Computed values

DFT-r2SCAN predicts that Sc3Mn2RhSi3 [Amm2] has an energy above hull (E_hull) of 3 meV per atom, a crystal binding energy relative to isolated atoms of 5.06 eV per atom, a N(EF) of 0.45 per eV per atom, a γ_bare of 9.54 mJ/(mol K²) and a crystal density of 4.88 g/cm^3.
DFT-r2SCAN gives NiPt [I41/amd] an energy above hull (E_hull) of 39 meV per atom, a crystal binding energy relative to isolated atoms of 5.26 eV per atom, a N(EF) of 1.05 per eV per atom, a γ_bare of 4.94 mJ/(mol K²), a crystal density of 16.03 g/cm^3 and a formation energy with SOC of -0.088 eV per atom. Measurements on NiPt (P4/mmm) find a formation enthalpy of -19 kJ/mol (298 K, calorimetry). Measurements on Pt0.5Ni0.5 (alloy, disordered fcc, Fm-3m) find a Sommerfeld coefficient of 12.81 mJ/(mol K²) (polycrystal, disordered, low-temperature specific heat).
r2SCAN+rVV10 predicts that Al1 At5 Ba5 [C2/m, no. 12] has an energy above hull (E_hull) of 26 meV per atom, a N(EF) of 0.18 per eV per atom, a γ_bare of 4.8 mJ/(mol K²), a crystal density of 5.30 g/cm^3 and a formation energy with SOC of -1.185 eV per atom.
DFT-r2SCAN predicts that Ir1 Rh14 Zn1 [Amm2, no. 38] has an energy above hull (E_hull) of 36 meV per atom, a crystal binding energy relative to isolated atoms of 5.32 eV per atom, a N(EF) of 1.22 per eV per atom, a γ_bare of 46.1 mJ/(mol K²), a crystal density of 12.82 g/cm^3 and a formation energy with SOC of -0.027 eV per atom.
DFT-r2SCAN predicts that Ag4 Mg7 Sr3 [C2/m, no. 12] has an energy above hull (E_hull) of 26 meV per atom, a crystal binding energy relative to isolated atoms of 2.24 eV per atom, a N(EF) of 0.52 per eV per atom, a γ_bare of 17.2 mJ/(mol K²) and a crystal density of 4.00 g/cm^3.
DFT-r2SCAN predicts that Pd2 Ru1 Ti3 [P4/mmm, no. 123] has an energy above hull (E_hull) of 38 meV per atom, a crystal binding energy relative to isolated atoms of 5.37 eV per atom, a N(EF) of 0.62 per eV per atom, a γ_bare of 8.82 mJ/(mol K²) and a crystal density of 8.26 g/cm^3.
r2SCAN+rVV10 predicts that Sr5In2Bi6 [Pbam] has an energy above hull (E_hull) of 0.0 meV per atom, a crystal binding energy relative to isolated atoms of 3.19 eV per atom, a N(EF) of 0.16 per eV per atom, a γ_bare of 5.1 mJ/(mol K²), a crystal density of 6.94 g/cm^3 and a formation energy with SOC of -0.858 eV per atom.
DFT-r2SCAN predicts that YMgAl3 [Cmcm] has an energy above hull (E_hull) of 82 meV per atom, a crystal binding energy relative to isolated atoms of 3.61 eV per atom, a N(EF) of 0.28 per eV per atom, a γ_bare of 3.35 mJ/(mol K²) and a crystal density of 3.12 g/cm^3.
DFT-r2SCAN gives YPt8Ag3 [R3m] an energy above hull (E_hull) of 21 meV per atom, a crystal binding energy relative to isolated atoms of 5.25 eV per atom, a N(EF) of 0.56 per eV per atom, a γ_bare of 15.7 mJ/(mol K²), a crystal density of 15.61 g/cm^3 and a formation energy with SOC of -0.380 eV per atom.
r2SCAN+rVV10 gives Ni2SbTe2 [P63/mmc] an energy above hull (E_hull) of 0.0 meV per atom, a crystal binding energy relative to isolated atoms of 3.81 eV per atom, a N(EF) of 0.43 per eV per atom, a γ_bare of 5.05 mJ/(mol K²), a crystal density of 7.88 g/cm^3 and a formation energy with SOC of -0.281 eV per atom.
DFT-r2SCAN predicts that NiAs-type MnSb has an energy above hull (E_hull) of 0.0 meV per atom, a crystal binding energy relative to isolated atoms of 3.12 eV per atom, a N(EF) of 0.41 per eV per atom, a γ_bare of 1.92 mJ/(mol K²), a crystal density of 6.79 g/cm^3 and a formation energy with SOC of -0.234 eV per atom. In experiments on it, the density is 6.9 g/cm³ (hexagonal, 298 K) and the formation enthalpy is -27.2 kJ/mol (hexagonal, 298 K).
DFT-r2SCAN predicts that Al1 Co1 Ni1 Sc1 [F4̄3m, no. 216] has an energy above hull (E_hull) of 0.0 meV per atom, a crystal binding energy relative to isolated atoms of 4.80 eV per atom, a N(EF) of 0.37 per eV per atom, a γ_bare of 3.48 mJ/(mol K²) and a crystal density of 5.79 g/cm^3.
DFT-r2SCAN predicts that Au3 Sn2 Y2 [R3̄m, no. 166] has an energy above hull (E_hull) of 65 meV per atom, a crystal binding energy relative to isolated atoms of 4.36 eV per atom, a N(EF) of 0.34 per eV per atom, a γ_bare of 5.60 mJ/(mol K²), a crystal density of 10.65 g/cm^3 and a formation energy with SOC of -0.789 eV per atom.
DFT-r2SCAN gives Cu1 Y3 [Cmcm, no. 63] an energy above hull (E_hull) of 32 meV per atom, a crystal binding energy relative to isolated atoms of 4.15 eV per atom, a N(EF) of 0.82 per eV per atom, a γ_bare of 7.68 mJ/(mol K²) and a crystal density of 4.95 g/cm^3.
DFT-r2SCAN gives LaCu6Au6 [Immm] an energy above hull (E_hull) of 21 meV per atom, a crystal binding energy relative to isolated atoms of 3.94 eV per atom, a N(EF) of 0.31 per eV per atom, a γ_bare of 9.5 mJ/(mol K²), a crystal density of 13.56 g/cm^3 and a formation energy with SOC of -0.265 eV per atom.
DFT-r2SCAN predicts that Pd6 Sn2 Sr3 [Im3̄m, no. 229] has an energy above hull (E_hull) of 49 meV per atom, a crystal binding energy relative to isolated atoms of 3.99 eV per atom, a N(EF) of 0.59 per eV per atom, a γ_bare of 15.4 mJ/(mol K²), a crystal density of 7.61 g/cm^3 and a formation energy with SOC of -0.668 eV per atom.
DFT-r2SCAN predicts that MgAg3Sn [Cmcm] has an energy above hull (E_hull) of 44 meV per atom, a crystal binding energy relative to isolated atoms of 2.78 eV per atom, a N(EF) of 0.27 per eV per atom, a γ_bare of 3.25 mJ/(mol K²), a crystal density of 8.19 g/cm^3 and a formation energy with SOC of -0.059 eV per atom.
DFT-r2SCAN gives Al2 N1 O1 Sc6 [Fm3̄m, no. 225] an energy above hull (E_hull) of 0.0 meV per atom, a crystal binding energy relative to isolated atoms of 5.29 eV per atom, a N(EF) of 0.55 per eV per atom, a γ_bare of 13.1 mJ/(mol K²) and a crystal density of 3.48 g/cm^3.
DFT-r2SCAN predicts that Cu5 La4 Pt2 [P2/m, no. 10] has an energy above hull (E_hull) of 135 meV per atom, a crystal binding energy relative to isolated atoms of 4.67 eV per atom, a N(EF) of 0.60 per eV per atom, a γ_bare of 15.6 mJ/(mol K²), a crystal density of 8.51 g/cm^3 and a formation energy with SOC of -0.431 eV per atom.
DFT-r2SCAN predicts that Ag1 Ga1 Ge2 Sr1 [I4̄m2, no. 119] has an energy above hull (E_hull) of 46 meV per atom, a crystal binding energy relative to isolated atoms of 3.40 eV per atom, a N(EF) of 0.18 per eV per atom, a γ_bare of 2.15 mJ/(mol K²) and a crystal density of 6.30 g/cm^3.
DFT-r2SCAN predicts that Mg23 Rh1 Y6 [Fm3̄m, no. 225] has an energy above hull (E_hull) of 0.0 meV per atom, a crystal binding energy relative to isolated atoms of 2.46 eV per atom, a N(EF) of 0.72 per eV per atom, a γ_bare of 50.7 mJ/(mol K²) and a crystal density of 2.72 g/cm^3.
r2SCAN+U gives Ra4Mn3CmO12 [R-3m] an energy above hull (E_hull) of 7 meV per atom, a N(EF) of 0.14 per eV per atom, a γ_bare of 0.40 ×10⁻⁴ k_B/K per atom, a crystal density of 8.58 g/cm^3, a net magnetisation of 9 μB per formula unit and a formation energy with SOC of -2.642 eV per atom.
r2SCAN+rVV10 predicts that SnSbSe3 [P21/m] has an energy above hull (E_hull) of 45 meV per atom, a crystal binding energy relative to isolated atoms of 3.20 eV per atom, a N(EF) of 0.47 per eV per atom, a γ_bare of 5.55 mJ/(mol K²), a crystal density of 5.93 g/cm^3 and a formation energy with SOC of -0.320 eV per atom.
DFT-r2SCAN predicts that Au12 In1 Zn6 [R3̄, no. 148] has an energy above hull (E_hull) of 29 meV per atom, a crystal binding energy relative to isolated atoms of 2.92 eV per atom, a N(EF) of 0.25 per eV per atom, a γ_bare of 11.4 mJ/(mol K²), a crystal density of 15.04 g/cm^3 and a formation energy with SOC of -0.172 eV per atom.